Computed values

When Fe on Mg's site in Cu2MgSiTe4 (I-42m) is calculated with r2SCAN+rVV10 with HSE06 band edges (remark: further charges may be stable), the unpaired electrons (charge 0) is 4 and the unpaired electrons (charge -1) is 3.
We ran r2SCAN+U on rhombohedral MnZr4P6O24 (R-3) and found that its vibrational free energy (50 K) is 90 meV/atom, its vibrational free energy (100 K) is 89 meV/atom, its vibrational free energy (200 K) is 81 meV/atom, its vibrational free energy (298 K) is 66 meV/atom, its vibrational free energy (600 K) is -10 meV/atom and its vibrational free energy (1000 K) is -163 meV/atom.
We ran r2SCAN+rVV10 shifted to the HSE06 gap on La2Se3 (R-3c) and found that its refractive index at 589 nm (across c) is 2.64 and its refractive index at 589 nm (along c) is 2.59.
When triclinic Mo2MnO8 (P-1) is calculated with r2SCAN+U+rVV10, the hole density of states mass is 4.7 m_e, the effective density of valence states at 300 K is 2.6e+20 per cm³ and the distance to the next valence band of its spin is 0.13 eV.
We ran HSE06 hybrid DFT on monoclinic PaScBa2S6 (P21/c) and found that its calculated band gap is 2.87 eV.
When a substitutional palladium impurity at the silicon site (Pd_{Si}) in a-O0.6667Si0.3333 (site average) is calculated with HSE06 hybrid DFT (remark: this method failed its lab check; a learned potential made the glass; HSE06 spreads holes too much in silica), the effective correlation energy U (charge 0) is 2.08 eV and the effective correlation energy U (charge -1) is 2.28 eV.
We ran MS0 on IrO3 (R-3c) (+2% biaxial strain in the (11-20) plane) and found that its density of states within about 0.2 eV of the Fermi level is 0.469 states/eV per atom.
We ran r2SCAN shifted to the HSE06 gap on monoclinic zinc tungstate (ZnWO4) (P2/c) and found that its refractive index at 589 nm (along b) is 2.20, its refractive index at 589 nm (at 30° from c) is 2.30 and its refractive index at 589 nm (at 31° from a) is 2.35. When ZnWO4 (P2/c) is measured, the refractive index is 2.2.
When GaBi (P4/nmm) is calculated with r2SCAN+rVV10, the states at the Fermi level is 0.48 per eV per atom.
We ran HSE12s+SOC on Ba3Sr3Pb2SbGe3 (C2) and found that its volume is 34.8 Å³/atom.
When D03 triiron aluminide (ε_biax = +1.2% in the (111) plane) is calculated with r2SCAN meta-GGA, the lowest optical phonon at the zone centre (negative if imaginary) is 181.8 cm⁻¹.
When tetragonal pentaniobium trisilicide (Nb5Si3) (I4/mcm) is calculated with B3LYP, the volume is 16.4 Å³/atom. When it is measured, the volume is 16.03 Å³/atom (diffraction).
We ran r2SCAN meta-GGA on hexagonal Ga3Cr6CN2 (P63/mcm) and found that its shear modulus is 104 GPa and its Young's modulus is 249 GPa.
When geikielite (magnesium titanate) is calculated with r2SCAN meta-GGA, the volume is 10.2 Å³/atom. Measurements on it find a volume of 10.25 Å³/atom (diffraction).
When hexagonal Pt2Pd3La (P6/mmm) is calculated with r2SCAN meta-GGA (remark: with spin-orbit coupling), the energy above competing phases is 53 meV/atom.
We ran HSE06 hybrid DFT on BaLaNiSbO6 (Cm) (at 4 GPa) and found that its calculated band gap is 4.09 eV.